Calculated properties

Y2Co2Ga [Cmmm] / r²SCAN / principal component of the electric field gradient at the yttrium site: -3.07 ×10²¹ V/m² / EFG asymmetry parameter η at the Y site: 0.89 / principal component of the electric field gradient at the cobalt site: -3.80 ×10²¹ V/m² / EFG asymmetry parameter η at the Co site: 0.79 / Co NQCC (absolute value): 38.6 MHz / highest nuclear quadrupole resonance frequency of cobalt: 7.71 MHz
Fe$_4$S$_3$ [Cmcm] / r²SCAN+rVV10 / formation energy: -0.41 eV/atom
Sc$_2$CuLiSe$_4$ [I$\bar{4}$2m] / OFR2 / formation energy: -1.26 eV/atom
MgCa$_4$S$_5$ [Immm], conduction-band electrons / r²SCAN + SOC / maximum PF/τ at 300 K: 10 ×10¹⁰ W/(m K² s) / maximum PF/τ at 600 K: 28 ×10¹⁰ W/(m K² s) / maximum PF/τ at 900 K: 49 ×10¹⁰ W/(m K² s)
TiDySbO$_6$ [Pna2$_1$], (211)-oriented surface / r²SCAN (remark: may be polar) / surface energy per unit area: 1.62 J m⁻²
PdSbS [Pca21] / r²SCAN / computed band gap in the presence of spin-orbit coupling: 0.00 eV
PtIr$_3$Ba$_2$ [C2/m] / PET-OMat-S (machine-learned potential) / formation energy: -0.19 eV/atom
CoHf$_3$C [Cmcm] / r²SCAN / principal component of the electric field gradient at the cobalt site: -6.52 ×10²¹ V/m² / EFG asymmetry parameter η at the Co site: 0.86 / Co NQCC (absolute value): 66.2 MHz / highest nuclear quadrupole resonance frequency of cobalt: 13.1 MHz / principal component of the electric field gradient at the carbon site: 0.41 ×10²¹ V/m² / EFG asymmetry parameter η at the C site: 0.10
Nb$_2$Ta$_4$C$_3$As$_3$ [C2/c] / r²SCAN / principal component of the electric field gradient at the niobium site: 1.06 ×10²¹ V/m² / EFG asymmetry parameter η at the Nb site: 0.96 / Nb NQCC (absolute value): 8.18 MHz / highest nuclear quadrupole resonance frequency of niobium: 1.25 MHz
NaCl-type NaI / r²SCAN+rVV10 / B/G: 1.72 / speed of sound (longitudinal): 2.97 km/s / transverse elastic wave velocity v$_t$: 1.70 km/s / Debye-averaged speed of sound: 1.89 km/s / θ$_{Debye}$: 176 K / minimum lattice thermal conductivity: 0.35 W/(m K) [experimental value: longitudinal speed of sound 2.72 km/s (298 K), transverse speed of sound 1.518 km/s (NaCl structure, polycrystal, derived from elastic constants and density, VRH average), Debye temperature 164 K (calorimetric, near 0 K, from T^3 law)]
ZrO2 [P42/nmc], electrons / PBEsol on HSE06 bands / m*$_{DOS}$ (all valleys, 300 K): 0.94 mₑ / 300 K effective density of states of the band: 2.3 ×10¹⁹ per cm³ / S (model, 1e18 cm⁻³, 300 K): -440 μV K⁻¹ / modeled maximum power factor at 300 K: 3.6 μW/(cm K²) / ε$_∞$: 4.80 / static dielectric constant: 68.5
Zn$_2$Cd$_2$TeSe$_3$ [C2] / r²SCAN+rVV10 and r²SCAN / electron–LO-phonon coupling constant α$_e$: 0.346 / electron polaron binding energy E$_p$: 9.1 meV / polaronic electron mass: 0.11 mₑ / Fröhlich polaron coupling constant for holes: 0.740 / binding energy E$_{pol}$ of a hole polaron: 19 meV / average longitudinal optical (LO) phonon energy: 26 meV
CHO [P-1] / r²SCAN+rVV10 / mean atomic volume: 8.9 Å³/atom [experimental value: volume 9.64 Å³/atom (160 K, diffraction)]
CaAu2Sn2 [C2/m] / r²SCAN / D(E) averaged from about 0.4 eV below to about 0.4 eV above E$_F$: 0.347 states/eV per atom
Sn$_2$TeSeO$_{10}$ [C2] / MACE-MPA-0 (machine-learned potential) / S-wave velocity of the polycrystalline material: 2.208 km/s / θ$_D$ from the mean sound velocity: 291.8 K
GaInZnZr [Pmmm] / r²SCAN / Zn NQCC (absolute value): 14.3 MHz / highest nuclear quadrupole resonance frequency of zinc: 4.23 MHz / principal component of the electric field gradient at the indium site: 13.6 ×10²¹ V/m² / EFG asymmetry parameter η at the In site: 0.39 / In NQCC (absolute value): 254 MHz / highest nuclear quadrupole resonance frequency of indium: 41.9 MHz